| crystal | symmetry | theory | remark | result | lab value |
|---|---|---|---|---|---|
| Sr$_{2}$NiRhO$_{5}$ | Cc | r2SCAN+U | - | computed minimum vertical gap between the valence and conduction bands 0.25 eV | - |
| Mg$_{2}$RhV$_{3}$O$_{8}$ | R-3m | DFT (r2SCAN) | - | computed minimum vertical gap between the valence and conduction bands 0.48 eV | - |
| Cu$_{2}$ZnGeSe$_{2}$S$_{2}$ | Pmn2$_{1}$ | hybrid DFT (HSE06) | - | computed minimum vertical gap between the valence and conduction bands 1.45 eV; computed band gap in the presence of spin-orbit coupling 1.44 eV | Cu2ZnGeSe2S2 (alloy, I-4): band gap 1.69 eV (film, external quantum efficiency edge) |
| Na$_{2}$Ga$_{2}$GeS$_{6}$ | Fdd2 | r2SCAN0 | - | computed minimum vertical gap between the valence and conduction bands 4.95 eV | band gap 3.29 eV (orthorhombic) |
| Al$_{4}$CON$_{2}$ | I-42m | hybrid DFT (HSE06) | - | computed minimum vertical gap between the valence and conduction bands 3.60 eV | - |
| Rb2SbClF6 | C2/m | hybrid DFT (HSE06) | - | computed minimum vertical gap between the valence and conduction bands 3.85 eV; computed band gap in the presence of spin-orbit coupling 3.85 eV; computed lowest direct bandgap including spin-orbit interaction 3.85 eV | - |
| Tl$_{2}$NiGeO$_{5}$ | P-1 | r2SCAN+U | - | computed minimum vertical gap between the valence and conduction bands 1.36 eV | - |
| LiTl$_{3}$V$_{2}$Cl$_{9}$ | C2/m | hybrid DFT (HSE06) | - | computed minimum vertical gap between the valence and conduction bands 0.69 eV; computed band gap in the presence of spin-orbit coupling 0.65 eV | - |
| potassium gallium hydride | Pnma | hybrid DFT (HSE06) | - | computed minimum vertical gap between the valence and conduction bands 6.35 eV | - |
| Li$_{2}$SrOs$_{2}$O$_{7}$ | I4/mmm | hybrid DFT (HSE06) | - | computed minimum vertical gap between the valence and conduction bands 2.38 eV | - |
| Lu$_{3}$O$_{4}$ | P-1 | DFT (r2SCAN) | - | computed minimum vertical gap between the valence and conduction bands 0.48 eV | - |
| BaCeBS$_{4}$ | P2$_{1}$/m | hybrid DFT (HSE06) | - | computed minimum vertical gap between the valence and conduction bands 3.27 eV | - |
| C$_{12}$H$_{14}$Cl$_{2}$N$_{2}$Zn | C2/c | hybrid DFT (HSE06) | - | computed minimum vertical gap between the valence and conduction bands 5.06 eV; computed band gap in the presence of spin-orbit coupling 4.89 eV | - |
| SrBi$_{2}$Al$_{2}$O$_{7}$ | R32 | hybrid DFT (HSE06) | - | computed minimum vertical gap between the valence and conduction bands 4.68 eV; computed band gap in the presence of spin-orbit coupling 4.47 eV; computed lowest direct bandgap including spin-orbit interaction 4.55 eV | - |
| copper(I) borate | R-3c | DFT (r2SCAN) | - | computed minimum vertical gap between the valence and conduction bands 0.92 eV | - |
| ordered MgTe$_{0.8}$S$_{0.2}$ | I-4m2 | HSEsol | - | computed minimum vertical gap between the valence and conduction bands 2.99 eV; computed band gap in the presence of spin-orbit coupling 2.70 eV; density ρ 3.61 g/cc; formation energy with respect to competing phases 39 meV/atom | - |
| RbBa$_{2}$HfO$_{4}$F | I4/mcm | hybrid DFT (HSE06) | - | computed minimum vertical gap between the valence and conduction bands 5.68 eV | - |
| Bi$_{2}$GeSe$_{4}$ | R-3m | GW (G0W0 from r2SCAN) | - | computed minimum vertical gap between the valence and conduction bands 0.86 eV; quasiparticle weight at the valence band maximum 0.76; quasiparticle renormalization factor Z at the CBM 0.79; computed band gap in the presence of spin-orbit coupling 0.38 eV; computed lowest direct bandgap including spin-orbit interaction 0.38 eV | - |
| C9H17NO2 | P-1 | hybrid DFT (HSE06) | - | computed minimum vertical gap between the valence and conduction bands 6.73 eV; computed band gap in the presence of spin-orbit coupling 6.66 eV | - |
| Cs3As2Br9 | P-3m1 | hybrid DFT (HSE06) | - | computed minimum vertical gap between the valence and conduction bands 2.55 eV; computed band gap in the presence of spin-orbit coupling 2.50 eV | - |
| Pb$_{2}$TmSbO$_{6}$ | C2/m | hybrid DFT (HSE06) | 4f levels left out | computed minimum vertical gap between the valence and conduction bands 3.54 eV | - |
| Sm3DyN4 | Pm-3m | hybrid DFT (HSE06) | 4f levels left out | computed minimum vertical gap between the valence and conduction bands 0.69 eV | - |
| rubidium pentafluoroantimonate | Cmcm | hybrid DFT (HSE06) | - | computed minimum vertical gap between the valence and conduction bands 6.24 eV; computed band gap in the presence of spin-orbit coupling 6.09 eV; computed lowest direct bandgap including spin-orbit interaction 6.21 eV | - |
| RaYbSi4N7 | P63mc | hybrid DFT (HSE06) | - | computed minimum vertical gap between the valence and conduction bands 3.56 eV | - |